With r2SCAN, we obtain for Mn3Ni12Zn (P4/mmm, No. 123) an energy above the convex hull of 6 meV per atom, an atomization energy per atom of 4.37 eV per atom, a D(E_F) of 0.48 per eV per atom, a bare electronic specific heat coefficient γ of 18.1 mJ/(mol K²) and a mass per unit volume of 8.73 g/cm3.
Calculations on Sr2MgPt2Al (Ibam, No. 72) with r2SCAN yield an energy above the convex hull of 1 meV per atom, an atomization energy per atom of 4.25 eV per atom, a D(E_F) of 0.50 per eV per atom, a bare electronic specific heat coefficient γ of 7.08 mJ/(mol K²), a mass per unit volume of 7.10 g/cm3 and a spin-orbit-corrected formation energy per atom of -0.848 eV per atom.
Calculations on Ti5Ga2Al (I4/mmm, No. 139) with r2SCAN yield an energy above the convex hull of 64 meV per atom, an atomization energy per atom of 4.48 eV per atom, a D(E_F) of 1.04 per eV per atom, a bare electronic specific heat coefficient γ of 19.68 mJ/(mol K²) and a mass per unit volume of 5.25 g/cm3.
With r2SCAN, we obtain for Mg6Cu16Si7 (Fm-3m, No. 225) a 50 K vibrational entropy of 58 J/(mol K), a 100 K vibrational entropy of 244 J/(mol K), a 200 K vibrational entropy of 600 J/(mol K), a 298 K vibrational entropy of 853 J/(mol K), a 600 K vibrational entropy of 1337 J/(mol K) and a 1000 K vibrational entropy of 1699 J/(mol K).
Calculations on michenerite (BiPdTe) with r2SCAN+rVV10 yield a 50 K vibrational entropy of 21.6 J/(mol K), a 100 K vibrational entropy of 55.8 J/(mol K), a 200 K vibrational entropy of 102.0 J/(mol K), a 298 K vibrational entropy of 130.8 J/(mol K), a 600 K vibrational entropy of 182.4 J/(mol K) and a 1000 K vibrational entropy of 220.5 J/(mol K).
Calculations on titanium(II) telluride (TiTe) (P-6m2, No. 187) (in the ZrTe lattice) with PBEsol+DMFT yield a γ of 1.620 mJ/(mol K²).
Calculations on α-quartz SiO2 (P3221) with PBEsol yield a minimum optical phonon frequency ω_min at the Γ point (imaginary modes negative) of 121.5 cm^-1, an average linear thermal expansion coefficient at 300 K of 14.08 ppm/K, an α_⊥c(300 K) of 15.45 ppm/K, a CTE ∥ c at 300 K of 11.35 ppm/K, a macroscopic Grüneisen parameter at 300 K of 0.669 and a molar heat capacity at constant pressure and 300 K of 45.60 J/(mol K). In the lab, it shows a linear thermal expansion coefficient of 14 10⁻⁶/K (quartz, 293 to 473 K), a linear thermal expansion coefficient of 13.65 10⁻⁶/K (in the basal plane, 298.15 K, fit to critically evaluated published measurements), a linear thermal expansion coefficient of 7.97 10⁻⁶/K (α-quartz, single crystal, along c), a Grüneisen parameter of 0.66 (quartz) and a heat capacity of 44.43 J/(mol K) (alpha, 298 K).
Calculations on V3Rh3Co2 (Immm) with PBEsol+DMFT yield a γ of 38.064 mJ/(mol K²).